Computed values

Task: estimate the DFT-r2SCAN result for MgNiPdSn in F-43m.
Answer: formation energy -0.42 eV per atom

Task: estimate the DFT-r2SCAN result for LuO(OH) in Pmn21.
Answer: formation energy -2.81 eV per atom

Q: What does LDA against the same mixture give for SrYS₂ in R3̄m (compare: mixture)?
A: The energy in LDA above the mixture of its competing phases is 14 meV per atom.

As measured, NaH (Fm-3m) has a volume of 14.53 Å³/atom (diffraction).
Q: What does PBE+D3(BJ) give for NaH in Fm-3m?
A: The volume is 13.2 Å³ per atom.

Task: estimate the r2SCAN+rVV10 result for Tl2HgTe4 in I-42d (no spin).
Answer: density 7.84 g/cm³ and cohesive energy 2.35 eV/atom

Experiment gives CdSe (P63mc) a band gap of 1.7 eV (bulk).
Q: What does DFT-r2SCAN give for wurtzite CdSe in P6₃mc?
A: The calculated band gap is 1.13 eV.

Q: What does rev-vdW-DF2 give for Cd2AsBr in P-6m2 (on the lattice of Cd2AsI)?
A: The density of states within about 0.2 eV of the Fermi level is 0.280 states/eV per atom and the mean Fermi velocity is 4.072 10⁵ m/s.

Task: estimate the r2SCAN+U+rVV10 result for Sr₃TiO₅ in Immm (spin polarization neglected).
Answer: density 4.98 g/cm³

Q: What does DFT-PBEsol give for YSi2 in P6/mmm?
A: The density of states within about 0.2 eV of the Fermi level is 0.619 states/eV per atom and the mean Fermi velocity is 6.532 10⁵ m/s.

Experiment gives YNiBi (F-43m) a = 6.408 Å (powder XRD).
Q: What does DFT-PBEsol give for half-Heusler YNiBi in F-43m?
A: The lattice constant a is 6.390 Å, the density is 9.078 g/cm³, the mean distance to the nearest neighbour is 2.767 Å and the mean distance from Y to its 4 nearest neighbours is 2.767 Å.

Task: estimate the PET-OMAD-S (machine-learned potential) result for MgHg₂S₃ in I4̄m2.
Answer: formation energy -0.60 eV per atom

When LiRhGa2 (Fm-3m) is measured, the volume is 13.55 Å³/atom (diffraction).
Q: What does DFT (LDA) give for full-Heusler LiRhGa₂?
A: The volume is 13.1 Å³ per atom.

Q: What does r2SCAN+rVV10 give for TlSnF₃ in P2₁?
A: The formation energy is -2.24 eV per atom.

Task: estimate the DFT-PBEsol result for HfZr₂CN₂ in P3̄m1.
Answer: lowest optical phonon at the zone centre (negative if imaginary) 114.6 cm⁻¹, resistivity from phonons at 300 K (in the basal plane) 12.91 μΩ cm, resistivity from phonons at 300 K (along c) 15.85 μΩ cm, electron-phonon coupling constant λ 0.571 and electrons' mean free path at 300 K 7.136 nm

Q: What does DFT-PBEsol give for L1₁-ordered PtCu?
A: The bulk modulus is 230 GPa.

Task: estimate the DFT-r2SCAN result for CsScMo₂O₈ in P3̄m1.
Answer: bulk modulus 29 GPa